DFT results

- Ti2FeRu4RhB2 (space group P2/m): r2SCAN magnetic moment per atom 0.02 μ_B/atom; vs experiment: Ti2FeRu4RhB2 (P4/mbm): saturation moment per atom = 0.06 μB
- V₄Ga₃ (space group I4/mmm): r2SCAN magnetic moment per atom 0.00 μ_B/atom
- CoPt7 (space group I4/mmm): vdW-DF2 magnetic moment per atom 0.40 μ_B/atom
- Fe₆Ni₅Ir (space group Cmmm): r2SCAN magnetic moment per atom 1.78 μ_B/atom
- Mg8Ti3TaCO7N4 (space group P3m1): r2SCAN magnetic moment per atom 0.00 μ_B/atom
- CuSeF (space group P-1): r2SCAN magnetic moment per atom 0.00 μ_B/atom
- FrAu (space group Fm-3m): r2SCAN magnetic moment per atom 0.00 μ_B/atom
- Mn3Cu4Si (space group P-6m2): r2SCAN magnetic moment per atom 0.00 μ_B/atom
- plutonium monosilicide (space group Pnma): HISS magnetic moment per atom 2.89 μ_B/atom; vs experiment: saturation moment per atom = 0.165 μB (saturation magnetisation)
- Pb₂CuCl₆ (space group P2₁/c): r²SCAN+U+rVV10 magnetic moment per atom 0.11 μ_B/atom
- Fr2LiEuAt6 (space group Fm-3m): r²SCAN+rVV10 magnetic moment per atom 0.61 μ_B/atom
- ordered Sn₀.₂₅Ge₀.₇₅Te (space group R3m): r²SCAN+rVV10 magnetic moment per atom 0.00 μ_B/atom
- Ba₂CuF₆ (space group Cmce): r²SCAN+U+rVV10 (remark: the magnetic order is undecided) magnetic moment per atom 0.11 μ_B/atom
- Cu₂HgGeTe₂Se₂ (space group C2): r²SCAN+rVV10 magnetic moment per atom 0.00 μ_B/atom
- Ti11Ni4 (space group P42/mnm): r2SCAN magnetic moment per atom 0.00 μ_B/atom
- MnGa(AsO₄)₂ (space group I-4): HSE06 (remark: the magnetic order is undecided) magnetic moment per atom 0.33 μ_B/atom
- NaLaIn4I8 (space group I-4): r2SCAN magnetic moment per atom 0.00 μ_B/atom
- Fe(SO4)F (space group C2/c): r²SCAN+U magnetic moment per atom 0.00 μ_B/atom
- La₅Si₃ (space group P6₃/mcm): r2SCAN magnetic moment per atom 0.30 μ_B/atom
- BaTiS3 (space group Pna21): r²SCAN+rVV10 magnetic moment per atom 0.00 μ_B/atom
- K2Co3Se4 (space group Fmmm): r2SCAN magnetic moment per atom 0.00 μ_B/atom
- Gd₂Re₃Si₅ (space group P4/mnc): r2SCAN magnetic moment per atom 0.00 μ_B/atom
- Nb₅Sn (space group Cmmm): r2SCAN magnetic moment per atom 0.00 μ_B/atom
- Sr₂CrSbO₆ (space group C2/m): r²SCAN+U magnetic moment per atom 0.00 μ_B/atom
- Na₂Ag₃Cl₈ (space group C2/m): r²SCAN+rVV10 magnetic moment per atom 0.00 μ_B/atom
- Ca₄Y₂Pb₂CO (space group P4/mmm): revTPSS magnetic moment per atom 0.00 μ_B/atom
- LaMn₂Si₂ (space group I4/mmm): r2SCAN magnetic moment per atom 0.00 μ_B/atom; vs experiment: net moment = 0.688 μB/atom (give or take 0.08, the ferromagnetic component of a canted order, at 3 K, by neutron diffraction, on a powder)
- NiRh2 (space group Immm), on the lattice of IrRh2: HSE06 magnetic moment per atom 1.18 μ_B/atom
- Ni₇Sn (space group Fm-3m), P = 1.5 GPa: r2SCAN magnetic moment per atom 0.46 μ_B/atom
- double perovskite Ba₂NiOsO₆: r²SCAN+U magnetic moment per atom 0.40 μ_B/atom; vs experiment: Ba2NiOsO6 (P-3m1): saturation moment per atom = 0.071 μB (powder, 5 K, SQUID isothermal magnetization)
- AgAu₂TaTe₄ (space group P-42c): r²SCAN+rVV10 magnetic moment per atom 0.00 μ_B/atom
- K₂UI₄Br₂ (space group C2/m): r²SCAN+U magnetic moment per atom 0.00 μ_B/atom